Compound  Space group  Case  Theory  Energy of Mn²⁺'s emission [eV]
CaZn2F6  Pbcn  ion: Mn2+  a hybrid's calculation of manganese's light (HSE06 ΔSCF on r2SCAN+U's structure, scaled to measurement)  2.141
Rb2Ca2Si3O9  Pc  -  a hybrid's calculation of manganese's light (HSE06 ΔSCF on r2SCAN+U's structure, scaled to measurement)  2.009
Al14Mg3O24  P-3m1, trigonal  -  a hybrid's calculation of manganese's light (HSE06 ΔSCF on r2SCAN+U's structure, scaled to measurement)  2.34